First-principles data

Fe14Ta9W3 (R3m) by r2SCAN -> largest atomic moment 2.62 μB, magnetisation 0.01 T, size of the spin polarisation at Fermi level 2 %, lead of parallel spins over the best other order -23 meV per magnetic atom
O6Sr2UZn (P2_1/c), calculated at 300 K by r2SCAN -> median free path (heat carriers) 10 nm, median speed (heat carriers) 2.7 km/s, median lifetime (heat carriers) 4.0 ps
B2CoCr2 (Cmmm) by r2SCAN -> mean interband ε2 from 800 to 2500 nm 33
PtSe3TeTi (P3m1) by LDA -> volume 21 Å³ per atom
Bi2Mg2Yb (P-3m1) by r²SCAN+rVV10 -> reflectance (450 nm) 48 %, reflectance (550 nm) 39 %, reflectance (633 nm) 35 %, reflectance (650 nm) 34 %
As2CaCd2 (P-3m1) by r²SCAN + spin-orbit coupling (remark: The undoped crystal's own electrons and holes change the coefficient by 10 μV/K or more up to 10¹⁸ per cm³ at 900 K, and the second set's often at heavier doping and lower temperature too. Those values hang on the gap, and on giving electrons and holes the same relaxation time. r2SCAN usually makes a gap too narrow. HSE06 gives these bands a gap of 0.87 eV) -> undoped Seebeck coefficient (600 K) -394 μV/K, undoped Seebeck coefficient (900 K) -266 μV/K
FeNb4Si (I422) by r2SCAN -> formation energy -0.3 eV per atom
CoNi (R-3m) by r2SCAN -> largest atomic moment 1.97 μB, magnetisation 1.40 T, size of the spin polarisation at Fermi level 73 %, lead of parallel spins over the best other order 94 meV per magnetic atom [lab value: CoNi (alloy, Fm-3m): ordered moment = 1.8 μB (for Co, neutron diffuse scattering); CoNi (Fm-3m): saturation moment per atom = 1.2 μB (extrapolated to 0 K and infinite field, magnetic induction)]
Co2FeSb3Ti2 (Cm) by r2SCAN -> density 7.38 g/cm³, cohesive energy 4.23 eV/atom
CrNi5Sb (P4/mmm) by r2SCAN -> mean Bader basin volume (Cr) 9.7 Å³, mean Bader basin volume (Ni) 12.1 Å³, mean Bader basin volume (Sb) 20.2 Å³
CoGaMn2 (F-43m), Cu_Co center, site fraction 1/8 by r2SCAN -> lattice constant a 5.931 Å, mean distance from the doped site to its 8 nearest neighbours 2.601 Å, change in volume per atom 1.960 %
ordered CaMgGe0.5Si0.5 (P4mm) by r2SCAN -> calculated band gap 0.3 eV
ordered In0.6Ga0.4As (R3m), ε_biax = +1.5% in the (0001) plane by N12 -> volume 26 Å³ per atom
Ge2Hg2Sr (I4/mmm) by r2SCAN -> lowest optical phonon at the zone centre (negative if imaginary) -40.85 cm⁻¹
Ag3BrSe3Te (R3m) by r²SCAN+rVV10 -> mean electron effective mass 0.25 electron masses
ordered KAsSe1.5S0.5 (P1) by HSE06 -> calculated least direct gap 2.36 eV, calculated band gap with spin-orbit coupling 2.06 eV